DFT results

| formula | symmetry | system | experiment | theory | remark | result |
|---|---|---|---|---|---|---|
| orthorhombic SnMgSrTe₄ | I222 | - | - | HSE06 | - | calculated bandgap energy 1.26 eV |
| tetragonal La₅As₂Te | I4/mcm | - | - | PBE | - | formation enthalpy -1.11 eV atom⁻¹ |
| WOCl3 | C2 | - | - | a study of an altermagnet's splitting in HSE06 (with r²SCAN+U+rVV10's k-mesh correction) | from a coarse k-mesh | average altermagnetic spin splitting (HSE06) 0.075 eV |
| InAlSb2 | P-4m2 | -0.75% biaxial strain in the (001) plane | - | LDA | - | elastic strain energy 0.813 meV/atom; average in-plane normal stress (+ tensile, − compressive) -0.567 GPa |
| orthorhombic MnCs₂Se₂ | Ibam | - | volume 36.33 Å³/atom (diffraction) | r²SCAN+rVV10 | - | mean atomic volume 35.6 A^3/atom |
| tetragonal FeSc₂ | I4/mcm | - | - | PBEsol | - | K0 94 GPa |
| γ-titanium aluminide | - | - | - | PBE | - | lowest ω_opt(Γ) (< 0 if imaginary) 262.9 1/cm |
| tetragonal Al₂PSb | P-4m2 | - | - | PBEsol | doubtful | conduction-band effective mass 0.20 m_e |
| HfNi4As2 | P42/mnm | - | - | r²SCAN+rVV10 | - | ρ 10.36 g/cm³; crystal binding energy relative to isolated atoms 5.16 eV atom⁻¹; N(EF) 0.83 per eV per atom |
| AlB2-type niobium diboride | - | - | - | PBE | - | density of states within about 0.2 eV of the Fermi energy 0.348 states/eV per atom; mean Fermi velocity ⟨vF⟩ 7.993 10⁵ m/s; ħω_p (directional average) 8.261 eV; intraband plasma frequency ωp (E ∥ ab) 8.151 eV; intraband plasma frequency ωp (E ∥ c) 8.477 eV; ρ × λ (directional average) 6.171 10⁻¹⁶ Ω m² |
| molybdite (molybdenum trioxide) | - | - | refractive index 2.3 | r²SCAN, of the electrons alone, at long wavelengths | - | n_max − n_min 0.368; index of refraction 2.250 |
| monoclinic AlGaO₃ | - | - | AlGaO3 (alloy, R-3c): band gap 6.45 eV (film, XPS energy-loss onset) | PBE0@PBE | - | calculated bandgap energy 6.04 eV |
| monoclinic SnSi₂O₆ | C2 | - | - | r²SCAN | - | ρ 3.57 g/cm³; formation energy with respect to competing phases 147 meV/atom; crystal binding energy relative to isolated atoms 5.78 eV atom⁻¹ |
| Ba2CuSi | P63/mmc | - | - | anisotropic Eliashberg theory in PBEsol | - | Tc (aniso. Eliashberg) 2.4 K |
| quaternary Heusler AlCoFeV | F-43m | - | - | r²SCAN | - | magnetic moment 0.00 μ_B/atom |
| CuPt-ordered AlGaAs₂ | - | - | - | optB86b-vdW | - | magnetic moment 0.00 μ_B/atom |
| Zn2F5 | Immm | - | - | r²SCAN+rVV10, from the optical spectrum | - | intraband plasma frequency 2.57 eV |
| trigonal CdMgS₂ | P3m1 | -1.5% uniaxial strain along [0001] | - | GLLB-SC | - | calculated bandgap energy 3.72 eV |
| antiperovskite CdCNi3 | Pm-3m | - | - | PBEsol | - | mean atomic volume 11.1 A^3/atom |
| rhombohedral PdNiFe₆ | R-3m | - | - | r²SCAN | - | shear modulus of elasticity 77 GPa; modulus of elasticity 202 GPa |
| SbGa2P2As | Imm2 | - | - | PET-OMAD-S (machine-learned potential) | - | lowest ω_opt(Γ) (< 0 if imaginary) 60.98 1/cm |
| α-lithium aluminate | - | -4.5% uniaxial strain along [0001] | - | PBEsol | - | elastic strain energy 13.66 meV/atom; tension-positive uniaxial stress -12.18 GPa |
| rhombohedral MoZrLi₂O₆ | R3 | - | - | PBE | without LO-TO splitting | highest optical phonon frequency at Γ 837 1/cm |
| cubic europium(II) chloride (EuCl₂) | Fm-3m | - | - | r²SCAN | - | mean atomic volume 27.9 A^3/atom |
| hexagonal AlLaSi | P-6m2 | on the lattice of SrAlSi | - | r²SCAN | - | bulk resistivity × MFP, c direction 40.18 10⁻¹⁶ Ω m² |
| diamond (carbon) | - | - | volume 5.67 Å³/atom (313 K, diffraction) | LDA | - | mean atomic volume 5.5 A^3/atom |
| rhombohedral Mn₃K₂F₁₂ | R-3m | - | - | r²SCAN+U | - | formation enthalpy -2.83 eV atom⁻¹ |
| monoclinic BiRb₂CsF₆ | P2₁ | - | - | DD-r²SCANH with spin-orbit coupling | - | calculated bandgap energy 8.14 eV |
| monoclinic GaBiO₃ | Cm | gap: HSE06, wavelength: 589, thickness: 500 | - | r²SCAN+rVV10 with independent particles and HSE06's gap | - | electronic contribution to the relative permittivity at the independent-particle level 5.01 |
| tetragonal TlCs₂F₅ | P4/mmm | - | - | r²SCAN | - | ρ 4.81 g/cm³; formation energy with respect to competing phases 30 meV/atom; crystal binding energy relative to isolated atoms 3.53 eV atom⁻¹ |
| hexagonal rubidium iodide (RbI) | P6₃/mmc | - | RbI (B1, Fm-3m): formation enthalpy -1.73 eV/atom (298.15 K) | r²SCAN | - | formation enthalpy -1.66 eV atom⁻¹ |
| hexagonal Ga₂CO | P-6m2 | - | - | PBEsol | - | lowest ω_opt(Γ) (< 0 if imaginary) 53.03 1/cm |